First-principles data

r²SCAN+rVV10 run on Pt, +2% axial strain in the [111] direction finished: volume = 15.3 Å³/atom [observed: unstrained Pt (Fm-3m): volume 15.09 Å³/atom (diffraction)]
DFT-HSE06 run on MgS6Sr5 (#12), -1.2% axial strain in the [010] direction finished: calculated min. direct gap = 4.005 eV, energy difference ΔE with respect to the unstrained lattice = 0.930 meV per atom, uniaxial stress (tension positive) = -0.964 GPa
r²SCAN+rVV10 run on AgGe3Te4Y8 (#166) finished: intensity reflection coefficient at 450 nm = 34 %, intensity reflection coefficient at 550 nm = 37 %, intensity reflection coefficient at 633 nm = 37 %, intensity reflection coefficient at 650 nm = 37 %
r²SCAN+rVV10 run on Mg3SeTe2 (#36) finished: total magnetic moment per atom = 0.00 μB/atom
r²SCAN+rVV10 run on tetragonal YSi2(103)/hexagonal LaCu2(0001) interface finished: work of separation (WoS) = 2.55 J/m², minimum interfacial distance = 2.26 Å, V_CPD = -0.05 eV
DFT-r2SCAN run on Ga4Ir3Ru (#139) finished: Ga 4p electron count per atom (filled states) = 2.1, Ga 4p-band center vs. E_F (occupied states) = -5.10 eV
r²SCAN+rVV10 run on BiAuO3 (Pnma) finished: vib. free energy (50 K) = 56 meV per atom, vib. free energy (100 K) = 53 meV per atom, vib. free energy (200 K) = 39 meV per atom, vib. free energy (298 K) = 17 meV per atom, vib. free energy (600 K) = -88 meV per atom, vib. free energy (1000 K) = -284 meV per atom
r²SCAN with spin–orbit coupling run on cubic perovskite CsF3Yb, conduction electrons (remark: The undoped crystal's own electrons and holes change the coefficient by 10 μV/K or more up to 10²⁰ per cm³ at 300 K, up to 10²⁰ at 600 K and up to 10²¹ at 900 K, and the second set's often at heavier doping and lower temperature too. Those values hang on the gap, and on giving electrons and holes the same relaxation time. r2SCAN can close a real gap. HSE06 gives these bands a gap of 1.18 eV) finished: Seebeck coefficient S at room temperature and doping concentration 1e+18 cm⁻³ = -40 uV/K, Seebeck coefficient S at room temperature and doping concentration 1e+19 cm⁻³ = -40 uV/K, Seebeck coefficient S at room temperature and doping concentration 1e+20 cm⁻³ = -39 uV/K, Seebeck coefficient S at room temperature and doping concentration 1e+21 cm⁻³ = -14 uV/K
DFT-r2SCAN run on Bi2O7Te2 (#12) finished: volume = 16.8 Å³/atom
DFT-HSE06 run on spurrite (CCa5O11Si2) finished: calculated band gap = 6.39 eV
r²SCAN+D3(BJ) run on O2W (#160) finished: C33 = 59.66 GPa, C44 = 14.29 GPa, VRH Poisson's ratio = 0.257
HSE06 fit to orders run on Ba2O6SnTc (#123), transition: Néel finished: mean-field Néel temperature T_N from HSE06 energy mapping = 1151 K, HSE06 Weiss constant from a fit to ordered spin states = -1360 K, spin-wave bandwidth (HSE06, total-energy mapping) = 212 meV, spin-wave velocity (HSE06, total-energy mapping) = 71.0 km/s